Computed values

GaRhO$_3$ [P6$_3$/mmc, #194], temperature: 300; HSE06; phonon thermal conductivity along c at 300 K from Boltzmann transport calculations with the HSE06 hybrid functional 31.88 W/mK
C$_{15}$H$_{13}$Br$_4$NO$_4$ [P$\bar{1}$, #2]; r2SCAN+rVV10; per-atom electron population of the occupied C(2p) states 2.6; carbon 2p band centre (filled states only, valence band top at zero) -5.36 eV; per-atom electron population of the occupied H(1s) states 0.7; hydrogen 1s band centre (filled states only, valence band top at zero) -5.31 eV; per-atom electron population of the occupied O(2p) states 4.4; oxygen 2p band centre (filled states only, valence band top at zero) -4.11 eV
YMgSb [I4/mmm, #139]; r2SCAN+rVV10; ħω_p 3.73 eV; v$_F$,rms 6.15 ×10⁵ m/s; ρ$_{0λ}$ product 23.3 ×10⁻¹⁶ Ω m²; lowest free-carrier plasma energy 1.78 eV; highest plasma frequency ω$_p$ in any direction 4.39 eV; ρλ along the most favorable axis 16.9 ×10⁻¹⁶ Ω m²
Ag2HgGeO4 [Fmm2], electrons; HSE06 + spin-orbit coupling; 300 K Seebeck coefficient when doped to 1e+18 carriers per cubic centimeter -324 μV K⁻¹; 300 K Seebeck coefficient when doped to 1e+19 carriers per cubic centimeter -143 μV K⁻¹; 300 K Seebeck coefficient when doped to 1e+20 carriers per cubic centimeter -41 μV K⁻¹
zinc-blende BP [F-43m]; optB88-vdW (remark: without LO-TO splitting); maximum zone-center phonon frequency (no LO-TO splitting) 806 cm^-1 [observed: highest zone-centre phonon = 794 cm⁻¹ (zinc blende, 300 K, Raman scattering)]
(001) TiTa$_6$W$_5$ surface [Immm, #71], 13.6-Å-thick slab; r²SCAN; DOS near E$_F$ (about ±0.2 eV) 0.923 states/eV per atom
K3GdBr3Cl3 [R3]; r2SCAN+rVV10; shortest Gd–Cl distance 2.67 Å; shortest Gd–Br distance 2.82 Å; shortest K–Cl distance 3.04 Å
Li$_2$W$_2$O$_7$ [P$\bar{1}$, #2], N$_{O}$, Wyckoff position 2i (0.05, 0.11, 0.63); r2SCAN with HSE06 band edges; zero-phonon line for electron capture in charge state 0 2.77 eV; lattice reorganization energy λ (e⁻ capture, initial q = 0) 1.20 eV; mean phonon energy ħω for electron capture at q = 0 64 meV; Huang–Rhys factor (lower bound) for electron capture in the 0 charge state 18.8; classical nonradiative multiphonon (NMP) barrier for electron capture in charge state 0 0.51 eV; E$_{em}$ (radiative e⁻ capture, initial charge 0) 1.57 eV
Ge$_2$Sb$_2$Se$_5$ [P$\bar{3}$m1, #164], n-type carriers; HSE06 + spin-orbit coupling; largest ratio of power factor to scattering time at 300 K 15 ×10¹⁰ W/(m K² s)
WCr [Pm-3m], (110) surface, 4.2 Å film; PBEsol; E$_{vac}$ − E$_F$ 4.71 eV
CdSnAsP [I2$_1$2$_1$2$_1$, #24]; r2SCAN+rVV10; EFG V$_{zz}$ (Cd) -3.52 ×10²¹ V/m²; Cd quadrupolar asymmetry parameter η$_Q$ 0.10; EFG V$_{zz}$ (Sn) 1.02 ×10²¹ V/m²; Sn quadrupolar asymmetry parameter η$_Q$ 0.80; EFG V$_{zz}$ (As) -15.3 ×10²¹ V/m²; As quadrupolar asymmetry parameter η$_Q$ 0.72
Sc$_4$CuAg$_3$ [P4/mmm, #123]; r²SCAN; shortest Sc–Cu distance 2.84 Å; shortest Sc–Ag distance 2.95 Å
Rh$_3$Sn [I4/mmm, #139]; r²SCAN; ε″ (interband, 0.5 eV) 64; ε″ (interband, 0.75 eV) 45; ε″ (interband, 1 eV) 41; ε″ (interband, 1.25 eV) 47; ε″ (interband, 1.5 eV) 43; ε″ (interband, 2 eV) 36
Fr$_3$GeF$_7$ [P4/mbm, #127]; r²SCAN; mean atoms-in-molecules (AIM) charge on Fr 0.94 e; mean atoms-in-molecules (AIM) charge on Ge 2.79 e; mean atoms-in-molecules (AIM) charge on F -0.80 e
Be$_2$(BO$_3$)(OH)·H$_2$O [P1, #1], n-type carriers; HSE06 + spin-orbit coupling; 600 K Seebeck coefficient when doped to 1e+18 carriers per cubic centimeter -504 μV K⁻¹; 600 K Seebeck coefficient when doped to 1e+19 carriers per cubic centimeter -308 μV K⁻¹; 600 K Seebeck coefficient when doped to 1e+20 carriers per cubic centimeter -132 μV K⁻¹
Ba$_3$In$_2$Al$_2$ [C2/m, #12]; r²SCAN; elastic modulus c$_{11}$ 54.6 GPa; elastic modulus c$_{12}$ 15.6 GPa; elastic modulus c$_{13}$ 16.2 GPa; elastic modulus c$_{22}$ 49.4 GPa; elastic modulus c$_{23}$ 13.9 GPa; elastic modulus c$_{33}$ 56.8 GPa
Y$_{12}$Ni$_5$Zn [Immm, #71]; r²SCAN; E$_f$ -0.25 eV per atom
Na4SrHg3F12 [Im-3]; r2SCAN shifted to the HSE06 gap; refractive index in the long-wavelength limit 1.58; ε$_∞$ 2.48; refractive index at a wavelength of 589 nm 1.60; Abbe no. 41; threshold energy for direct absorption of 1 per micrometer 4.64 eV; calculated absorption threshold measured from the band-gap energy 0.68 eV
Cd2WNbN4 [P-6m2], at 2.5 GPa; r²SCAN; reflectivity at 589 nm 33.98 %; refractive index at a wavelength of 589 nm 3.458; extinction coefficient at 589 nm 1.038; refractive index at a wavelength of 193 nm 2.759; extinction coefficient at 193 nm 2.342
W$_3$MoS$_6$Se$_2$ [P$\bar{6}$m2, #187], neutral Vac$_{S}$ (site 3 of 3), relative to the pure elements, supercell of 36 atoms; r²SCAN (remark: doubtful: it includes the strain energy of another functional's geometry); energy of formation 3.10 eV
NiSO$_4$ [Cmcm, #63]; HSE06; calculated E$_g$ 5.02 eV
La3ReO8 [Cmcm]; r2SCAN shifted to the HSE06 gap; index of refraction along a at a wavelength of 589 nm 2.43; refractive index n$_b$ at 589 nm 2.38; refractive index n$_c$ at 589 nm 2.41
Ti$_3$GaC [Pm$\bar{3}$m, #221]; r²SCAN; E$_f$ -0.74 eV per atom
(010) CsSmCdSe$_3$ surface [Cmcm, #63]; r2SCAN+rVV10 (remark: 4f levels left out); surface electron affinity (semilocal DFT) 0.85 eV; surface ionisation potential from a semi-local functional 3.41 eV